Formula, Symmetry, System, measured, Functional, Remark, Result
LaNiPt, P-6m2, -, -, r²SCAN, -, bare Drude plasma energy 2.76 eV; unscreened plasma energy (minimum over polarisation directions) 2.66 eV; lowest plasmon excitation energy 9.02 eV; solar absorptance at zero transmittance 45 %; fraction of daylight transmitted by a 10-nm-thick film 20 %; hyperbolic bandwidth 0.00 eV
orthorhombic BaCuS3Y, Cmcm, -, -, r²SCAN, -, Ba phonon band center 83 1/cm; Y phonon band center 150 1/cm; Cu phonon band center 115 1/cm; S phonon band center 231 1/cm
In2(HPO3)3, P63/m, at 300 K, -, r²SCAN, -, thermal-conductivity-weighted median phonon group velocity 2.3 km/s
A15 SnV3, Pm-3n, "Ti incorporated on the Sn sublattice, substituted fraction x = 1/8", -, r²SCAN, -, unit-cell edge length a 4.924 Å; mean dopant-site bond length (CN = 12) 2.696 Å; relative change in volume per atom -0.693 %
(100) tetragonal AuCaGa2Pd surface, P4/nmm, slab thickness = 6.3 Å, -, HISS, doubtful: it includes the strain energy of another functional's geometry, E_surf 0.99 J m-2
monoclinic Al2Cu3GaSe6, C2, -, -, HSE06+D3, -, density ρ 5.073 g/cm3; mean nearest-neighbour distance 2.457 Å; unit-cell edge length a 12.62 Å; b 5.502 Å; cell length c 7.908 Å; interaxial angle β in the conventional cell 110.0 °
orthorhombic CrNiRb2S4, Fddd, -, -, r²SCAN, -, magnetic transition temperature (MFA) 226 K; Curie–Weiss temperature -458 K; magnon bandwidth W 252 meV
hexagonal BaGa4O7, P6_3/m, -, -, GW (G0W0@r2SCAN), -, calculated minimum direct band gap 5.68 eV; VBM quasiparticle weight Z 0.78; quasiparticle weight at the conduction band minimum 0.85; calculated band-gap energy (incl. SOC) 5.62 eV; calculated spin-orbit-corrected direct band-gap energy 5.67 eV
tetragonal Br5IRb2Sn, I4mm, -, -, r2SCAN+rVV10 shifted to the HSE06 gap, -, n(0) 1.93; high-frequency dielectric constant 3.74; refractive index at a wavelength of 589 nm 2.08; optical birefringence (λ → ∞) 0.060; Δn at 589 nm 0.223; absorption threshold for vertical transitions at α = 1 μm⁻¹ 2.12 eV
Mn4Pt3Ni, P4/mmm, -, -, PBEsol, -, transverse wave speed c_T in a polycrystalline solid 2.365 km/s; Debye temperature (elastic) 328.9 K
trigonal HfMgN2, P3m1, -, -, HSE06, -, calculated band gap 3.48 eV
orthorhombic Cr2N (chromium heminitride), Pbcn, -, "Cr2N (P-31m): bulk modulus = 275 GPa (powder, synchrotron X-ray diffraction in a diamond anvil cell)", r²SCAN, -, "volume dependence of the magnetic moment, ∂ln m/∂ln V 1.67; bulk modulus of elasticity 158 GPa"
SmF3, Pnma, -, -, HSE06, 4f levels left out, calculated band gap 10.19 eV
TixZr1−xS2 (x = 0.256), P-3m1, chemically disordered alloy, -, HSE06, -, "energy of the lowest conduction band near the k-point (0, 0.35, 0.33) above the valence-band top 1.56 eV"
Si1−xGex (x = 0.627), Fd-3m, chemically disordered alloy, "Si0.373Ge0.627 (alloy, amorphous): optical gap = 1.51 eV (film, hydrogenated (a-SiGe:H), Tauc gap, Ge fraction from XPS, Tauc plot)", HSE06, -, calculated band-gap energy (incl. SOC) 0.99 eV; lowest direct bandgap E_g^dir at the computed k-points 2.00 eV; calculated bandgap bowing coefficient b 0.17 eV
trigonal In4O9Sc2, P-3c1, "Mg incorporated on the In sublattice, Wyckoff 4d, x = 1/3, y = 2/3, z = 0.31", -, r2SCAN with HSE06 band edges, -, full width at half maximum of the emission band at 300 K for electron capture at charge 0 0.65 eV
Tl2PdI2Br4, C2/m, -, -, r2SCAN+rVV10, -, V_zz(Br) 47.9 ×10²¹ V/m²; Br quadrupolar asymmetry parameter η_Q 0.12; Br NQCC (absolute value) 358 MHz; Br NQR frequency ν_NQR (highest line) 179 MHz
4H-carborundum, -, uniaxially strained by +2.4% along [11-20], unstrained SiC (R3m): volume = 10.34 Å³/atom (diffraction), MEAM (force field), -, V/N 10.5 Å3/atom
Mg4P6N12S, I-43m, "As on S's site, in the growth that favours it most", -, r2SCAN with HSE06 band edges, -, formation energy in the +3 charge state with the Fermi level at the valence band maximum -1.45 eV; formation energy in the +2 charge state with the Fermi level at the valence band maximum -0.99 eV; formation energy in the +1 charge state with the Fermi level at the valence band maximum -0.93 eV; formation energy in the 0 charge state with the Fermi level at the valence band maximum 0.20 eV; formation energy in the -1 charge state with the Fermi level at the valence band maximum 2.61 eV
Ti2Co3, I4/mmm, -, -, r²SCAN, -, real part of the relative permittivity at 633 nm 13; ε_2 at 633 nm 21
Y4SbAs2Se, P2/m, -, -, r2SCAN+rVV10, "metallic, and in good metals electrons carry most of the heat", B/G ratio 1.50; longitudinal sound velocity v_L 5.10 km/s; transverse sound velocity 3.03 km/s; mean sound speed 3.35 km/s; Debye temperature 339 K; minimum lattice thermal conductivity 0.72 W/mK
tetragonal Se4SnTl2Zn, I-42m, -, -, r2SCAN + SOC, -, SOC-induced valence-band spin splitting 0.00 meV; conduction-band spin splitting Δ_c 5 meV; linear spin-splitting coefficient of the conduction band 0.20 eV Å
tetragonal Ca2Ga4GePd3, P-4m2, -, -, r²SCAN, -, Fermi-level DOS projected onto Ca 3d orbitals (per eV per Ca atom) 0.37; Fermi-level DOS projected onto Pd 4d orbitals (per eV per Pd atom) 0.23; Fermi-level DOS projected onto Ga 4s orbitals (per eV per Ga atom) 0.065; Fermi-level DOS projected onto Ga 4p orbitals (per eV per Ga atom) 0.47; Fermi-level DOS projected onto Ge 4s orbitals (per eV per Ge atom) 0.050; Fermi-level DOS projected onto Ge 4p orbitals (per eV per Ge atom) 0.24
rhombohedral In2O6SnZn, R3, -, -, "r2SCAN, harmonic", -, RMS displacement of In along one axis at 298 K (r2SCAN) 0.0665 Å
rhombohedral Cu4Ni2Sb3Sn3, R32, "(11-20) biaxial strain, ε = +1%", -, PBEsol+DMFT, -, maximum dynamically screened moment of a d shell in the paramagnetic state 0.057 μB; largest equal-time local magnetic moment of any d shell 0.947 μB; effective mass enhancement 1.076
F-43m InAs(110)/I-42d CuGaSe2(101) heterostructure, -, -, -, r2SCAN+rVV10 with HSE06 band edges, -, valence band offset of InAs with respect to CuGaSe2 0.25 eV; conduction band offset of InAs with respect to CuGaSe2 -0.82 eV
double perovskite IrNaO6Sm2, -, -, -, r²SCAN, -, avg. spin mag. moment per Ir (own + induced) 2 μB
tetragonal Mo3Ta2, I4/mmm, "neutral Mo vacancy (8-fold site), cell size N_atoms = 25", -, r2SCAN+D3(BJ)+SOC, -, "near-Fermi-level density of states (DOS, window half-width ≈ 0.4 eV) 0.574 states/eV per atom"
hexagonal GaZr2, P-62m, -, -, r²SCAN, -, shear modulus μ 57.0 GPa; modulus of elasticity 146 GPa; lateral contraction ratio ν 0.28; density ρ 6.75 g/cm3; bulk modulus of elasticity 111 GPa; A^U 0.18
cubic AgAlAuMg, F-43m, -, -, r²SCAN, -, nearest-neighbour bond length d(Ag–Al) 2.79 Å; nearest-neighbour bond length d(Mg–Ag) 2.79 Å; nearest-neighbour bond length d(Mg–Au) 2.79 Å
MnIrPt6, I4/mmm, -, -, PBEsol+DMFT, -, maximum dynamically screened moment of a d shell in the paramagnetic state 4.200 μB; largest equal-time local magnetic moment of any d shell 4.278 μB
monoclinic Au2ClF3, C2, C2 atomic arrangement with 38% mixed pairs, -, mBEEF, doubtful: it includes the strain energy of another functional's geometry, heat of formation -0.78 eV atom⁻¹